Computed values

## MgRh3(SO4)6 in R3
DFT (r2SCAN) results
mean atoms-in-molecules (AIM) charge on Mg: 1.80 e
mean atoms-in-molecules (AIM) charge on Rh: 1.66 e
mean atoms-in-molecules (AIM) charge on S: 4.09 e
mean atoms-in-molecules (AIM) charge on O: -1.31 e

## HgZn5S4Se2 in P3m1
DFT-PBEsol results
formation energy per atom: -0.66 eV atom⁻¹

## ordered Zn0.8Cd0.2S0.4Te0.6 in Cm
PET-MAD-S 1.6 (machine-learned potential) results
shear modulus (VRH average): 24.54 GPa
isotropic Young's modulus in the Voigt–Reuss–Hill (VRH) scheme: 63.69 GPa
highest Gamma-point phonon wavenumber of the calculated cell: 301.1 1/cm
mixing enthalpy with respect to Imm2 Cd5S2Te3 and Imm2 Zn5S2Te3: -2.270 meV per atom
ν (Hill average): 0.298
speed of sound (longitudinal, polycrystalline): 4.022 km s⁻¹

## Ba3Bi4 in Fdd2
r2SCAN+rVV10 results
energy above the hull (EAH): 21 meV per atom
cohesive energy per atom: 3.38 eV atom⁻¹
calculated density: 7.13 g/cm³
formation enthalpy with spin-orbit coupling: -0.982 eV atom⁻¹

## TaPd6Te in P4/mmm, substitutional Cu impurity at the Pd site (next to 8 Pd and 4 Ta), sublattice concentration 1/24
DFT (r2SCAN) results
electronic density of states near the Fermi level (within about 0.4 eV): 0.451 states/eV per atom

## Ga3AlP4 in I-42m, interstitial O
the study of a defect (r2SCAN, against HSE06's band edges) results
defect formation energy (DFE) with EF at the center of the band gap, under defect-favoring growth conditions: 2.53 eV
ΔEf of the interstitial (EF at mid-gap, μ of the pure element): -1.99 eV

## CaGe2O5 in P-1, substitutional Al impurity at the Ge site, site 1a: 0 0 0
r2SCAN with HSE06 band edges results
remark: further charges may be stable
zero-phonon energy for electron capture at a centre of charge 0: 2.95 eV
E_rel (e⁻ capture at q = 0): 1.22 eV
average phonon energy for electron capture in charge state 0: 63 meV
Huang–Rhys factor S (lower bound, electron capture, q = 0): 19.3
classical electron capture barrier ΔEb (initial charge 0): 0.62 eV
emission maximum assuming radiative electron capture by a center of charge 0: 1.73 eV

## TiO2 in P6222
hybrid DFT (HSE06) results
volume: 19.5 Å^3/atom
experiment: TiO2 (P42/mnm): volume = 10.41 Å³/atom (diffraction)

## Fe6Ge5 in C2/m, at T = 600 K
DFT (r2SCAN) results
remark: metallic, and in good metals electrons carry most of the heat; the lattice part leaves out scattering by electrons, so may be too high
κL,a: 1.9 W/(m·K)
κL along b: 1.7 W/(m·K)
lattice part of the thermal conductivity along c: 1.4 W/(m·K)

## ZrCu4Ge2 in P42/mnm
DFT (r2SCAN) results
C_abs/V of a small sphere in water (400–700 nm): 14 μm²/μm³
C_abs/V of a small sphere in water (700–1350 nm): 6.2 μm²/μm³

## W5Cr in Cmmm
DFT (r2SCAN) results
C11: 511 GPa
C12: 222 GPa
C13: 200 GPa
C22: 507 GPa
C23: 191 GPa
C33: 539 GPa

## Cs2KPb2Cl7 in I4/mmm
r2SCAN+rVV10 results
electron DOS effective mass: 0.97 m₀
300 K effective density of conduction-band states NC: 2.4e+19 cm^-3
energy separation to the next conduction band: 0.00 eV
hole effective mass mh*: 0.43 m₀
valence band DOS mass: 0.89 m₀
effective density of states in the valence band at 300 K: 2.1e+19 cm^-3

## (Ta2O5)0.739(WO3)0.261 glass
r2SCAN with HSE06's shift results
remark: a learned potential made the glass
theoretical optical band gap Eg from the Tauc plot: 4.263 eV
refractive index at a wavelength of 633 nm: 2.059

## CsLiUCl5 in C2/c
r2SCAN+U results
mean Bader atomic volume of cesium: 39.6 Å³
mean Bader atomic volume of lithium: 3.9 Å³
mean Bader atomic volume of uranium: 21.8 Å³
mean Bader atomic volume of chlorine: 37.8 Å³

## Ru2ZnSb in Fm-3m
DFT (r2SCAN) results
C11: 352 GPa
C12: 140 GPa
C44: 96.8 GPa

## Na2CoCl4 in Pnma
r2SCAN+U results
rigidity modulus: 8.4 GPa
Young's modulus E: 22.0 GPa
Poisson's ratio ν: 0.31
calculated density: 2.33 g/cm³
inverse volume compressibility: 18.8 GPa
universal anisotropic index: 0.28

## ordered Cd0.75Zn0.25S in P3m1, substitutional Ga impurity at the Zn site (site 1 of 2), sublattice concentration 1/6
DFT (LDA) results
theoretical max. energy gap near EF: 0.638 eV
theoretical gap between the highest occupied and lowest unoccupied levels: 0.000 eV

## FeSbTe in P21/c
DFT (r2SCAN) results
ρλ product along the least favorable axis: 145 ×10⁻¹⁶ Ω m²

## ZrCuSn2 in P4/nmm
PBEsol + spin-orbit coupling results
temperature coefficient of resistivity at 300 K: 0.35 % per K
volume resistivity at 77 K: 5.5 uOhm cm
electrical resistivity ρ at 300 K of a 8 nm wire oriented along the most favourable of the three axes: 45 uOhm cm
current-weighted electron mean free path at 300 K: 5.7 nm
Drude relaxation time at 300 K: 9.1 fs
electron thermal conductivity ke at 300 K (WF law): 24 W/(m·K)

## SbPO4 in P21/m, (010) surface, ending in O over SbPO2
r2SCAN+rVV10 results
γ_surf: 0.67 J/m^2

## Bi3Se4 in R-3m, dilute W dopant
r2SCAN+rVV10 results
remark: it replaces Se; with a chemical potential of -0.73 eV for the replaced atom
solution energy relative to the elemental solute: 1.67 eV

## Rh2InAl in P4/mmm
DFT (r2SCAN) results
C11: 321 GPa
C12: 94.0 GPa
C13: 158 GPa
C33: 242 GPa
C44: 98.7 GPa
C66: 83.4 GPa

## HfNbSe4 in C2/m
r2SCAN+rVV10 results
dip position in the reflection spectrum: 410 nm
dip reflectance: 24 %

## La3ZnN in R-3c, (0001) surface, N-terminated, with La3Zn beneath
r2SCAN+rVV10 results
work function: 3.16 eV